composition & method & unit cell volume [Å³] \\
\hline
HoVO4 (zircon, I41/amd, 24 atoms per cell, powder XRD) & experiment & 319 \\
TiB (F-43m, 8 atoms per cell, diffraction) & experiment & 74 \\
UN (rock-salt, Fm-3m, Z = 4, 298 K) & experiment & 117 \\
C (diamond, Fd-3m, 8 atoms per cell, 300 K) & experiment & 45 \\
Sr2YNbO6 (P21/c, 20 atoms per cell, 293 K, diffraction) & experiment & 281 \\
Rb2PbO3 (Pnma, Z = 4, diffraction) & experiment & 484 \\
AgPdF6 (P-1, 16 atoms per cell, diffraction) & experiment & 211 \\
BaPHO4 (Pnma, 84 atoms per cell, diffraction) & experiment & 1130 \\
PrCr4Al8 (CeMn4Al8 type, I4/mmm, 26 atoms per cell) & experiment & 418 \\
Gd2AlGe3 (Pnma, Z = 4, polycrystal, X-ray powder diffraction) & experiment & 512 \\
In2TeO6 (hexagonal, P321, Z = 3) & experiment & 330 \\
Mg7P2H8O16 (P21/c, 66 atoms per cell, diffraction) & experiment & 587 \\
As2Ir (P21/c, Z = 4, diffraction) & experiment & 208 \\
Nb5Te4 (Ti5Te4 type, I4/m, Z = 2) & experiment & 389 \\
C8H8BrNO4S (P-1, Z = 2, 296 K, diffraction) & experiment & 515 \\
LaNiC2 (orthorhombic Amm2, Amm2, 8 atoms per cell, powder XRD) & experiment & 112 \\